First-principles data

Calculations on intermetallic TiPd5Au6 (space group Cmmm) with r²SCAN yield a number of 3d electrons per titanium atom in filled states of 2.7, an occupied Ti 3d band center relative to the Fermi level of -2.74 eV, a number of 4d electrons per palladium atom in filled states of 9.4, an occupied Pd 4d band center relative to the Fermi level of -2.46 eV, a number of 5d electrons per gold atom in filled states of 9.7 and an occupied Au 5d band center relative to the Fermi level of -4.60 eV.
Calculations on C8H18N2Te4 (space group C2/m) with rVV10 yield a computed direct gap Eg,dir of 0.849 eV.
With r²SCAN, we obtain for intermetallic SrAg (space group Pnma) a CIELAB lightness L* of 82, a redness (a*) of 5, a color parameter b* of 0.00 and a CIELAB chroma C* of 5.
Calculations on Ta8VGa2 (space group C2/m) with r²SCAN yield a Ta–V nearest-neighbor distance of 2.70 angstrom, a Ta–Ga nearest-neighbor distance of 2.72 angstrom and a Ta–Ta nearest-neighbor distance of 2.73 angstrom.
Calculations on ordered Mg0.25Zn0.75Te (space group I-42m) with the study of doping limits (r²SCAN, against HSE06's band edges) yield an n-type Fermi-level pinning position below the conduction band edge of 0.33 eV, a lowest Fermi level attainable by p-type doping, referenced to the VBM of -0.27 eV and a min(n-type doping limit below CBM, p-type doping limit above VBM) of -0.27 eV.
Calculations on the Hf_Sn defect in a-O0.6Zn0.2Sn0.2 with HSE06 (remark: this method failed its lab check; a learned potential made the glass) yield a site-to-site standard deviation of the ε(+1/0) transition level relative to the valence band maximum of 0.22 eV.
Calculations on the (111) face of Co2B (dicobalt boride) (space group I4/mcm) with r²SCAN yield a surface energy per unit area of 2.87 J m⁻².
Calculations on the barium iridium oxide Ba4Ir3O10 (space group Cmce) with r²SCAN yield a Ba 5d partial density of states at the Fermi level per eV per Ba atom of 0.009, an Ir 5d partial density of states at the Fermi level per eV per Ir atom of 0.21 and an O 2p partial density of states at the Fermi level per eV per O atom of 0.047.
With r²SCAN, we obtain for the platinum gallium silicide Pt6Ga8Si (space group R-3) a formation energy per atom of -0.62 eV per atom.
Calculations on intermetallic Sr2CuAu6Sn (space group C2/m) with r²SCAN yield a real part of the relative permittivity at 633 nm of -8.7 and an absorptive part ε2 of the complex permittivity for 633 nm light of 14.
Calculations on CaSrGeS4 (space group P2_1/m) with r²SCAN yield a number of 4s electrons per germanium atom in filled states of 1.1, a centroid of the occupied Ge 4s PDOS (E_VBM = 0) of -10.22 eV, a number of 4p electrons per germanium atom in filled states of 2.3, a number of 3p electrons per sulfur atom in filled states of 5.0 and a centroid of the occupied S 3p PDOS (E_VBM = 0) of -2.02 eV.
With r²SCAN+rVV10 shifted to the HSE06 gap, we obtain for the calcium indium antimonide Ca3InSb3 (space group Pnma) a computed onset–gap separation (E_onset − E_gap) of 0.59 eV, a direct absorption onset at α = 10 μm⁻¹ of 1.84 eV, a direct optical absorption coefficient α at λ = 589 nm of 20 per μm and a theoretical maximum power conversion efficiency of a 0.5 μm thick solar cell from direct absorption of 12.6 %.
Calculations on the copper zinc gallium telluride Cu2ZnGaTe4 (space group I-42m) with r²SCAN+rVV10 yield a bulk elastic modulus of 58 GPa.
With MACE-MPA-0 (machine-learned potential), we obtain for intermetallic Ti2TaMo (space group P4/mmm) a bulk elastic modulus of 140 GPa.
Calculations on BaPdSb2 (space group Cmcm) with r²SCAN+rVV10 yield a C11 of 90.5 GPa, a C12 of 43.4 GPa, a C13 of 39.1 GPa, a C22 of 107 GPa, a C23 of 52.5 GPa and a C33 of 108 GPa.
With r²SCAN+U+rVV10, we obtain for WOCl3 (tungsten oxytrichloride) (space group P4_2/mnm) (remark: has imaginary modes; without LO-TO splitting) an ω_max(Γ) of 471 cm⁻¹.
Calculations on the titanium oxide Ti6O11 (space group P-1) with r²SCAN+U shifted to the HSE06 gap yield a computed onset–gap separation (E_onset − E_gap) of 0.19 eV, a direct absorption onset at α = 10 μm⁻¹ of 1.10 eV, a direct optical absorption coefficient α at λ = 589 nm of 6.9 per μm and a theoretical maximum power conversion efficiency of a 0.5 μm thick solar cell from direct absorption of 22.3 %.
Calculations on hole transport in Ba2Sc2B4O11 (space group C2/c) with r²SCAN + spin-orbit coupling yield a S at carrier concentration 1e+18 cm⁻³ and T = 600 K of 739 μV/K, a S at carrier concentration 1e+19 cm⁻³ and T = 600 K of 541 μV/K, a S at carrier concentration 1e+20 cm⁻³ and T = 600 K of 342 μV/K and a S at carrier concentration 1e+21 cm⁻³ and T = 600 K of 143 μV/K.
Calculations on hexagonal diamond silicon (space group P6_3/mmc) (-1% biaxial strain in the (11-20) plane) with HSE06 yield a perpendicular strain ε⊥ along the (11-20) normal of 0.486 %.
With rSCAN, we obtain for AlAsSiSe (space group P3m1) a computed energy band gap of 1.33 eV.
Calculations on a-SiAlOxNy (Si:Al = 54:46, O:N = 59:41) with r²SCAN+rVV10 (remark: a learned potential made the glass) yield a Cahill-Pohl minimum thermal conductivity at 300 K of 1.4 W/(m K), a Cahill-Pohl minimum thermal conductivity at high temperature of 2.0 W/(m K), a longitudinal sound velocity of 8.45 km s⁻¹ and a transverse elastic wave velocity of 4.82 km s⁻¹.
With r²SCAN, we obtain for NaLiUSe3 (space group C2/m) a computed energy band gap of 0.00 eV.
With HSE06 + spin-orbit coupling, we obtain for holes in Pt2SeS (space group P-4m2) a S at carrier concentration 1e+18 cm⁻³ and T = 600 K of 717 μV/K, a S at carrier concentration 1e+19 cm⁻³ and T = 600 K of 520 μV/K, a S at carrier concentration 1e+20 cm⁻³ and T = 600 K of 330 μV/K and a S at carrier concentration 1e+21 cm⁻³ and T = 600 K of 160 μV/K.
With r²SCAN+rVV10, we obtain for C16H22Br2N2 (space group P-1) a computed Eg (direct) of 2.67 eV.
Calculations on intermetallic LaY3Pt2 (space group Pmc2_1) with r²SCAN yield a formation energy per atom of -0.97 eV per atom.
With HSE06, we obtain for CrTi3CN (space group Amm2) (spins parallel) a mean density of states in a window of roughly ±0.4 eV centred on EF of 0.308 states/eV per atom, a spin polarization ratio near the Fermi energy of -15.46 % and a maximum local spin moment of 1.737 μ_B.
With HSE12s, we obtain for the (101) face of nickel niobium germanide NiNbGe2 (space group P4/nmm) (10.1 Å film) (remark: doubtful) a work function φ of 4.84 eV.
Calculations on Sc3IrGa5 (space group Amm2) with r²SCAN yield a small-sphere absorption in water over the 400–700 nm range of 12 μm²/μm³ and a small-sphere absorption in water over the 700–1350 nm range of 4.2 μm²/μm³.
Calculations on the N_O defect in BaTiO3 (barium titanate) (space group C222_1) (site 8c at 0.25 0.08 0.08, in the growth that favours it most) with r²SCAN with HSE06 band edges (remark: further charges may be stable) yield an E_form (EF at midgap) of 1.75 eV.
With r²SCAN, we obtain for intermetallic YRh5Sn2 (space group Immm) a density of states at the Fermi level of 0.87 per eV per atom.
Calculations on the palladium tin arsenide Pd8Sn2As (space group P4/mmm) with r²SCAN yield a mean Bader atomic volume of palladium of 16.4 Å^3, a mean Bader atomic volume of tin of 15.7 Å^3 and a mean Bader atomic volume of arsenic of 14.5 Å^3.
Experiment gives unstrained BaSi2 (Pnma) a volume of 29.03 Å³/atom (diffraction). Calculations on orthorhombic BaSi2 (space group Pnma) (+0.5% uniaxial strain along [001]) with PBEsol yield a cell volume per atom of 27.8 A^3/atom.